crystal & symmetry & method & Cv (T = 50 K) [J/(mol K)] & Cv (T = 100 K) [J/(mol K)] & Cv (T = 200 K) [J/(mol K)] & Cv (T = 298 K) [J/(mol K)] & Cv (T = 600 K) [J/(mol K)] & Cv (T = 1000 K) [J/(mol K)] & measured \\
\hline
Ca$_3$Al$_2$As$_4$ & C2/c & r2SCAN meta-GGA & 60.3 & 133.2 & 190.8 & 207.9 & 220.5 & 223.2 & - \\
Ca$_2$MgO$_3$ & P$\bar{3}$m1 & r2SCAN meta-GGA & 7.8 & 42.0 & 98.4 & 121.8 & 141.6 & 147.0 & - \\
La2OS2 & Cmc21 & r2SCAN meta-GGA & 31.0 & 70.0 & 103.5 & 114.0 & 122.0 & 123.5 & - \\
CsAs$_4$O$_6$I & P6/mmm & r2SCAN+rVV10 & 77 & 137 & 202 & 239 & 280 & 292 & - \\
LaBiO$_3$ & R3c & r2SCAN meta-GGA & 29.0 & 59.0 & 94.0 & 108.0 & 120.0 & 123.0 & - \\
MoO$_2$ & R3m & r2SCAN+U+rVV10 & 3.9 & 12.6 & 35.1 & 50.4 & 67.2 & 72.0 & MoO2 (P21/c): heat capacity 55.98 J/(mol K) (298 K) \\
Ge$_2$B$_2$O$_5$ & P1 & r2SCAN meta-GGA & 23.4 & 57.6 & 106.2 & 139.5 & 190.8 & 210.6 & - \\
thenardite (Na$_2$SO$_4$) & - & r2SCAN meta-GGA & 25.9 & 64.4 & 101.5 & 122.5 & 153.3 & 165.9 & heat capacity 128 J/(mol K) (298 K) \\
NiAs-type BaO & P63/mmc & r2SCAN meta-GGA & 15.4 & 31.0 & 42.8 & 46.4 & 49.0 & 49.6 & BaO (Fm-3m): heat capacity 47.3 J/(mol K) (298.15 K) \\
β-W & - & r2SCAN meta-GGA & 6.8 & 16.6 & 22.4 & 23.7 & 24.6 & 24.8 & W (bcc, Im-3m): heat capacity 24.3 J/(mol K) (298.15 K) \\
BaCu2GeS4 & P3121 & r2SCAN meta-GGA & 59.2 & 117.6 & 167.2 & 183.2 & 195.2 & 197.6 & - \\
GdCoSi & P4/nmm & r2SCAN meta-GGA & 17.1 & 39.0 & 60.0 & 67.2 & 72.9 & 74.1 & - \\
hexagonal La$_2$O$_3$ & P$\bar{3}$m1 & r2SCAN meta-GGA & 24.5 & 56.5 & 93.0 & 107.5 & 120.0 & 123.0 & heat capacity 108.8 J/(mol K) (298.15 K, evaluated compilation) \\
Na$_2$Fe$_2$OSe$_2$ & I4/mmm & r2SCAN meta-GGA & 47.6 & 108.5 & 149.8 & 162.4 & 171.5 & 173.6 & - \\
CsGdTe$_4$ & P4/nbm & r2SCAN+rVV10 & 90.6 & 128.4 & 144.0 & 147.0 & 148.8 & 149.4 & - \\
PrTaO4 & P21/c & r2SCAN meta-GGA & 21.6 & 51.6 & 94.2 & 116.4 & 139.2 & 145.8 & - \\